Simulation summary

## LiCrS2 in I41/amd
r2SCAN+rVV10 results
max. atomic moment: 2.73 μB
saturation magnetisation μ_0M_s: 0.00 T
FM stabilisation energy against the most favourable competing order: -13 meV per magnetic atom
expt.: LiCrS2 (phase not stated): ordered moment = 2.26 μB (for Cr, 4.2 K)

## Li2Rh5Zn2Ga in R-3m
r²SCAN results
crystallographic density D$_x$: 9.37 g/cm3
formation energy with respect to competing phases: 40 meV per atom
E$_{coh}$: 4.00 eV/atom
DOS at the Fermi level: 0.73 per eV per atom

## LiCu$_3$Ni$_4$O$_8$ in C2/m
r²SCAN results
remark: the magnetic order is undecided
max. atomic moment: 1.59 μB
saturation magnetisation μ_0M_s: 0.12 T
absolute DOS spin polarization at E$_F$: 65 %

## orthorhombic Li2UF5 in Cmmm
r2SCAN+U results
crystallographic density D$_x$: 6.84 g/cm3

## ordered Cd$_{0.5}$Zn$_{0.5}$S in P-4m2
MS2 results
computed smallest valence-to-conduction band gap at the same k-point: 1.788 eV

## thallium monosulfide in P6$_3$/mmc
r2SCAN+rVV10 results
crystallographic density D$_x$: 7.09 g/cm3
formation energy with respect to competing phases: 59 meV per atom
E$_{coh}$: 2.99 eV/atom
expt.: TlS (tetragonal, I4/mcm): density = 7.61 g/cm³

## Zr$_2$TiSSe$_5$ in Cm, sheet, 2L
PBE+D3(BJ) results
cleaving energy: 0.5 J/m²

## cesium auride in Pm-3m, under biaxial strain of +0.5% in the (001) plane
HSE results
computed band gap E$_g$: 1.0 eV
expt.: unstrained CsAu (Pm-3m): optical gap = 2.5 eV (strong excitonic absorption threshold, weaker absorption at lower energies, optical absorption)

## ytterbium(II) fluoride in P-62m
the Hubbard-I limit (on PBEsol, with multiplets scaled to measurement) results
valency of the f-element ion within the Hubbard-I approximation: 2

## Li$_3$Sn$_2$ in I4/mmm
GGA-PBEsol results
crystallographic density D$_x$: 4.51 g/cm3
DOS at the Fermi level: 0.33 per eV per atom

## ordered Sb$_2$Se$_{0.5}$Te$_{2.5}$ in C2/m
r²SCAN results
computed band gap E$_g$: 0.0 eV

## ordered Mg$_{0.5}$Zn$_{0.5}$O in P-6m2, under biaxial strain of -2% in the (0001) plane
GGA-PBEsol results
computed band gap E$_g$: 1.3 eV
expt.: Mg0.5Zn0.5O (alloy): band gap = 4.5 eV (film, metastable solid solution)

## ordered KLiTe$_{0.5}$S$_{0.5}$ in Imma
LDA results
remark: doubtful
m$_h$* (harmonic average over directions): 0.946 m_0

## (0 1 0) ordered In$_{0.75}$Ga$_{0.25}$P$_{0.5}$As$_{0.5}$ surface in Cm, film 8.3 angstroms in thickness
GGA-PBE results
computed band gap E$_g$: 1.2 eV

## ordered Zr$_{0.75}$Ti$_{0.25}$NiSn in P-43m
GGA-PBE results
isotropic aggregate V$_S$: 3.089 km/s
Debye temperature derived from elastic moduli: 383.6 K

## NbVF6 in Fm-3m
r2SCAN+U results
crystallographic density D$_x$: 3.26 g/cm3
formation energy with respect to competing phases: 5 meV per atom

## cubic strontium stannate
DD-r2SCANH with spin-orbit coupling results
computed band gap E$_g$: 4.5 eV
expt.: SrSnO3 (Pnma): band gap = 4.16 eV

## zirconium monosulfide in I4$_1$md
r²SCAN results
cell volume per atom: 18 Å³/atom
expt.: ZrS (P4/nmm): volume = 19.88 Å³/atom (diffraction)

## LaMn$_6$O$_{12}$ in R-3
r2SCAN+U results
crystallographic density D$_x$: 5.52 g/cm3

## (0001) ThAlSi$_2$ surface in P-3m1
r²SCAN results
E$_a$(H$_2$(g) dissociative adsorption, r2SCAN): 0.92 eV
E$_{TS}$ for H$_2$ dissociation in r2SCAN: 0.92 eV
r2SCAN final-state (FS) energy of H$_2$ split into neighbouring adsorbates: 0.31 eV

## (0 0 1) tungsten carbide surface in Cmcm, film 5.9 angstroms in thickness
GGA-PBEsol results
D(E) averaged from about 0.2 eV below to about 0.2 eV above E$_F$: 0.495 states/eV per atom

## Dy$_2$Ni$_2$Al in Immm, interstitial H
r²SCAN results
remark: 4f moments left out
binding energy of a single interstitial H atom: 0.43 eV
relaxation volume of one H interstitial: 3.7 Å3
difference in total cell magnetic moment (with minus without one interstitial H atom): 0.00 μB

## LiAlSiS$_4$ in Pc
DD-r2SCANH results
difference between the lowest direct and fundamental band gaps (E$_{dir}$ − E$_g$) in DD-r2SCANH: 0.17 eV

## Ti$_2$Ir$_3$Au in P4/nmm
r²SCAN results
cell volume per atom: 15 Å³/atom